Experimental results

[measured] Na3ErCl6 (P21/c, 20 atoms per cell, diffraction): volume of the unit cell = 504.1 Å³